DFT results

crystal	symmetry	system	functional	remark	result	experiment
CaAu2Zn5	Immm	-	r²SCAN	-	imaginary part of the interband dielectric function at 3 eV 6.4; imaginary part of the interband dielectric function at 5 eV 5.0	-
Zr<sub>3</sub>SnO<sub>8</sub>	Pmmm	-	HSE	-	computed E<sub>g</sub>^dir 4.12 eV; ρ<sub>calc</sub> 5.72 g/cm3; energy relative to the most stable decomposition products 44 meV per atom	-
YScPtZn	F-43m	-	r²SCAN	-	plasma frequency ω<sub>p</sub> 4.30 eV; root mean square (RMS) electron velocity on the Fermi surface 5.43 ×10⁵ m/s; figure of merit ρ<sub>0λ</sub> 14.8 ×10⁻¹⁶ Ω m²	-
Sc2Mo2C3	C2/m	spin-orbit: if heavy	r2SCAN with the coupling to phonons	-	electronic heat capacity coefficient calculated with r2SCAN, after any correction for spin-orbit interaction 6.23 mJ/(mol K²)	-
ScHf4S8	R-3m	-	r²SCAN	-	Sc 3d partial density of states at the Fermi level per eV per Sc atom 0.61; Hf 5d partial density of states at the Fermi level per eV per Hf atom 0.61; S 3p partial density of states at the Fermi level per eV per S atom 0.082	-
LaYO<sub>3</sub>	Ibca	-	r²SCAN	-	mean CLTE (1000 K) 8.5 ppm/°C; mean CLTE (1300 K) 8.6 ppm/°C	-
NaAuC2	P4/mmm	-1% biaxial strain in the (001) plane	GGA-PBEsol	-	V/N 18 Å3/atom	-
ErRh3Zn2	P-3m1	-	r²SCAN	4f moments left out	magnetization M 0.0 Bohr magnetons per atom	-
Rb<sub>2</sub>KHg<sub>3</sub>Bi<sub>2</sub>	R-3m	-	SOGGA	-	V/N 34 Å3/atom	-
Sc<sub>4</sub>Co<sub>3</sub>Au	P4/mmm	-	r²SCAN	-	ρλ along the worst axis 77.9 ×10⁻¹⁶ Ω m²	-
HfZrAs<sub>2</sub>	P6<sub>3</sub>mc	-	r²SCAN	-	total DOS at the Fermi energy calculated with SOC 0.31 per eV per atom	-
La<sub>3</sub>SbO<sub>3</sub>	C2/m	Sb on the O site, site 4i at 0.06 0 0.2	HSE	further charges may be stable	acceptor level (-/0) above E<sub>v</sub> 0.00 eV; acceptor level (-/0) below E<sub>c</sub> 1.30 eV	-
Cs2NpO2F4	C2/m	-	r²SCAN	-	electron DOS mass m<sub>de</sub> 18 m₀; conduction band effective density of states N<sub>c</sub> at 300 K 1.9e+21 cm⁻³; splitting between the lowest CB and the next like-spin CB 0.08 eV; energy separation to the opposite-spin conduction band minimum 0.20 eV; hole DOS effective mass 26 m₀; effective density of states in the valence band at 300 K 3.4e+21 cm⁻³	-
ZB InP	-	vacancy on the In sublattice complexed with a S-on-P substitution	HSE	S_P–v_In(+1) can rearrange into a lower defect; S_P–v_In can rearrange into a lower defect; v_In(0) can rearrange into a lower defect; the host may rearrange around v_In(0); v_In can rearrange into a lower defect	binding energy E<sub>b</sub> (isolated defects minus complex) for S<sub>P</sub><sup>•</sup> + V<sub>In</sub><sup>×</sup> → (S<sub>P</sub>-V<sub>In</sub>)<sup>•</sup> 0.41 eV	-
C<sub>7</sub>H<sub>3</sub>IN<sub>4</sub>	P2<sub>1</sub>	at 3 GPa	r2SCAN+D3(BJ)	-	electron effective mass 3.47 m₀	-
NdOsSi<sub>3</sub>	I4mm	-	r²SCAN	-	minimum Os–Si interatomic distance 2.34 Å; minimum Nd–Si interatomic distance 3.10 Å	-
chalcopyrite-type LiPN<sub>2</sub>	-	(101)-oriented surface, terminated by a half-occupied layer of N over Li	r²SCAN	-	computed E<sub>g</sub>(surface) 1.82 eV	-
Pd<sub>5</sub>AgSi	P4/mmm	-	r²SCAN	-	ε′(633 nm) -5.6; ε″(633 nm) 18	-
WMoMn<sub>2</sub>P<sub>4</sub>	P-6m2	-	r²SCAN	-	imaginary part of the interband dielectric function at 0.5 eV 43; imaginary part of the interband dielectric function at 0.75 eV 39; imaginary part of the interband dielectric function at 1 eV 34; imaginary part of the interband dielectric function at 1.25 eV 23; imaginary part of the interband dielectric function at 1.5 eV 21; imaginary part of the interband dielectric function at 2 eV 22	-
In3P2As	I-4m2	-	MACE-MPA-0 (machine-learned potential)	-	formation energy per atom -0.2 eV per atom	-
Cs2SeCl4Br2	I4/mmm	-	WC	without LO-TO splitting	highest Γ-point phonon frequency 277 cm^-1	-
A15 Zr<sub>3</sub>Au	-	-	PET-OMATPES (a learned potential that was trained on r2SCAN), at its own relaxed structure and not DFT's	-	V/N 21 Å3/atom	volume 20.64 Å³/atom (diffraction)
HgMn<sub>4</sub>Br<sub>8</sub>	R-3m	-	HSE	-	largest absolute integrated magnetization in any Mn atomic sphere 4.57 μB	-
L12-ordered CoPt<sub>3</sub>	-	-	r2SCAN+rVV10	-	stiffness matrix element C33 355 GPa; stiffness matrix element C44 125 GPa; stiffness matrix element C66 125 GPa	C44 102 GPa (L12 ordered (Cu3Au type), single crystal, 300 K, inelastic neutron scattering)